Within r²SCAN+rVV10, Bi3CaSe6 (P21/m, #11) is found to have a g(EF) of 0.38 per eV per atom.
Within r²SCAN+rVV10, cubic TiN (100)/cubic CdS (100) (remark: this method failed a lab check: work of separation) is found to have a work of separation of 0.857 J/m^2.
Within r2SCAN, GaZn6Au (P-1, #2) is found to have a ρλ along the worst axis of 11.5 ×10⁻¹⁶ Ω m².
Within r²SCAN+rVV10 with HSE06 band edges, a film of trigonal MgCl2 (0001) on cubic MgSe2 (110) is found to have a barrier height for holes going from MgCl2 to MgSe2 of -2.98 eV and a barrier height for electrons going from MgSe2 to MgCl2 of 1.35 eV.
InAu5 (R32, #155) (face: (0 0 1)) was studied in r2SCAN, where its E_surf of the energetically most favourable (001) termination equals 0.60 J/m^2 and its work function Φ of the (001) surface (lowest-energy termination) equals 4.65 eV.
Within r²SCAN shifted to the HSE06 gap + spin-orbit coupling, InBiCaBr6 (P-31c, #163) is found to have a computed absorption threshold measured from the band-gap energy of 0.03 eV, a threshold energy for direct absorption of 10 per micrometer of 2.37 eV, a direct optical absorption coefficient α at λ = 589 nm of 1.8 per μm and a photovoltaic efficiency limit of a 0.5 μm film from direct optical transitions of 20.1 %.
monoclinic lanthanum scandium borate (C2/c, #15) was studied in r2SCAN, where its elastic shear modulus equals 51.6 GPa, its Young's modulus equals 139 GPa, its Poisson's ratio equals 0.35, its density ρ equals 3.80 g/cm3, its bulk modulus B equals 146 GPa and its elastic anisotropy index Aᵁ equals 1.9. In experiments on it, the density is 3.8 g/cm³ (monoclinic, single crystal, undoped).
AuAg7 (Fm-3m, #225) was studied in r2SCAN, where its DOS(EF) (with SOC) equals 0.25 per eV per atom.
cesium hafnium chloride (Fm-3m, #225) was studied in HSE06+D3, where its computed bandgap energy equals 5.55 eV. When it is measured, the optical gap is 5.6 eV (powder, photoluminescence excitation maximum of the intrinsic 375 nm emission).
Within r²SCAN+rVV10 with HSE06 band edges, substitutional manganese on the aluminum site (Mn_Al) in Al2CaTe4 (P4/nbm, #125) (Wyckoff 2c, x = 0.75, y = 0.25, z = 0) is found to have a ZPL energy for electron capture by the 0 charge state of 1.40 eV, a lattice relaxation energy for electron capture by the 0 charge state of 0.30 eV, an average phonon energy ⟨ħω⟩ for electron trapping at a defect of charge 0 of 18 meV and an emission maximum assuming radiative electron capture by a center of charge 0 of 1.11 eV.
Within HSE06, YBO2Se (Cmc21) (-1.2% uniaxial strain along [010]) is found to have a unit-cell edge length a of 5.634 Å, a length of lattice vector b of 16.37 Å, a lattice parameter c of 4.179 Å, a density ρ of 3.632 g/cm3, an avg. NN distance rNN of 1.823 Å and a shortest center-to-vertex distance in the O coordination polyhedron of 1.319 Å. Experimentally, YBO2Se (Cmc21) has a = 5.662, b = 16.586 Å (on the paper's own axes).
Substitutional manganese on the indium site (Mn_In) in AlIn3P4 (P-43m, #215) (growth conditions giving the lowest defect formation energy) was studied in r²SCAN with HSE06 band edges, where its formation energy at the VBM for charge state -1 equals 1.64 eV and its formation energy at the VBM for charge state -2 equals 4.58 eV.
Within r²SCAN+rVV10 shifted to the HSE06 gap, Bi3Ca5F (I4/mcm, #140) is found to have a n⊥c (λ = 589 nm) of 4.03 and an index of refraction along c at a wavelength of 589 nm of 3.97.
Mn2Cl2BrI (Cm, #8) was studied in HSE06, where its computed largest energy gap near the Fermi level equals 3.344 eV, its computed ε(lowest unoccupied) − ε(highest occupied) equals 3.344 eV and its highest spin magnetic moment among all atomic sites equals 4.628 μ_B.
Within BEEF-vdW, hcp holmium (remark: 4f moments left out) is found to have a net magnetic moment μ of 0.00 μB/atom. Experimentally, Ho (P63/mmc) has a saturation moment per atom of 10.34 μB (extrapolated to 0 K).
Within HSE06, Cr substituting for Si in β-Si3N4 (P63/m) (1 in 12) (remark: doubtful) is found to have a computed largest energy gap near the Fermi level of 2.672 eV. Experiment gives undoped Si3N4 (amorphous) a band gap of 5.0 eV (298 K).
amorphous Zr–Ba–O (23.7 at.% Zr, 14.5 at.% Ba and 61.8 at.% O) was studied in r²SCAN+rVV10 (remark: a learned potential made the glass; this method failed its lab check; its conductivities tend to be low), where its κAF(300 K) equals 0.626 W/mK and its thermal diffusivity coefficient at room temperature equals 0.311 mm²/s.
InFeSc2C (P4/mmm, #123) was studied in r2SCAN, where its net magnetic moment μ equals 0.00 μB/atom.
SnPb2S3 (P-3m1, #164) was studied in PBEsol (remark: without LO-TO splitting), where its highest optical phonon frequency at Γ equals 234 cm⁻¹.
Within r²SCAN + spin-orbit coupling, LaSiP3 (P21/c) is found to have a valence-band spin splitting of 0.00 meV, a valence-band spin-splitting constant of 0.00 eV Å, a spin-splitting energy ΔE (CB) of 0.00 meV and a k-linear conduction-band spin-splitting coefficient of 0.00 eV Å.
Within r²SCAN+rVV10, C22H20N2O8 (P-1, #2) is found to have an elastic shear modulus of 8.5 GPa, a Young's modulus of 22.0 GPa, a Poisson's ratio of 0.30, a density ρ of 1.56 g/cm3, a bulk modulus B of 15.4 GPa and an elastic anisotropy index Aᵁ of 3.5.
the Co6Ca2P5 (001) surface (I4/mmm, #139) (Ca termination above P, 2 Co and P) was studied in r2SCAN, where its work function equals 2.60 eV.
Rb2LiInBr6 (Fm-3m) was studied in r²SCAN+rVV10, where its minimum In–Br interatomic distance equals 2.67 Å, its minimum Li–Br interatomic distance equals 2.68 Å and its minimum Rb–Br interatomic distance equals 3.78 Å.
O on I's site in alpha-BeI2 (Ibam) (in equilibrium with the phases into which the crystal would decompose) was studied in r²SCAN+rVV10 with HSE06 band edges (remark: further charges may be stable), where its formation energy (EF = Eg/2) equals 2.51 eV.
Within r2SCAN, CuPd2La (R-3m, #166) is found to have an interband contribution to ε2 at 3 eV of 11 and an interband contribution to ε2 at 5 eV of 6.2.
Within PET-OMat-S (machine-learned potential), In2ZnCu2Se4S (Cm, #8) is found to have a lowest zone-centre optic mode frequency (negative when imaginary) of 40.57 cm⁻¹.
MgSnTeO6 (P321) (at 300 K) was studied in r2SCAN, where its cubic anharmonic force as a percentage of the harmonic force at classical thermal displacements equals 13, its 100 × τ_4ph⁻¹/τ_total⁻¹ for heat-carrying modes equals 2 and its percent of lattice heat conduction due to interband phonon tunneling equals 4.
Within r2SCAN, Ga3Co6Fe (P21/m, #11) is found to have a Ga 4p electron count per atom (filled states) of 2.6 and a centroid of the occupied Ga 4p PDOS (EF = 0) of -4.42 eV.
Within r²SCAN + spin-orbit coupling, AlPdCoZr (F-43m, #216) is found to have a cobalt orbital moment m_orb for S ∥ c of 0.052 μ_B, a palladium orbital moment m_orb for S ∥ c of 0.007 μ_B, an orbital contribution to the Co magnetic moment with spins oriented along the a axis of 0.053 μ_B and an orbital contribution to the Pd magnetic moment with spins oriented along the a axis of -0.001 μ_B.
Within r²SCAN+rVV10 with HSE06 band edges, a film of tetragonal AgYTe2 (101) on trigonal Ge2Sb2Te5 (0001) is found to have a barrier height for holes going from AgYTe2 to Ge2Sb2Te5 of -0.43 eV and a barrier height for electrons going from Ge2Sb2Te5 to AgYTe2 of 0.67 eV.
FeSr3LiO6 (R-3c, #167) was studied in r²SCAN+U, where its Fe 3d electron count per atom (filled states) equals 5.6, its centroid of the occupied Fe 3d PDOS (E_VBM = 0) equals -5.27 eV, its O 2p electron count per atom (filled states) equals 5.1 and its centroid of the occupied O 2p PDOS (E_VBM = 0) equals -1.72 eV.
Nb3Zr2W3 (Immm) was studied in CHGNet 0.3.0 (machine-learned potential), where its volume per atom equals 18.5 Å3/atom.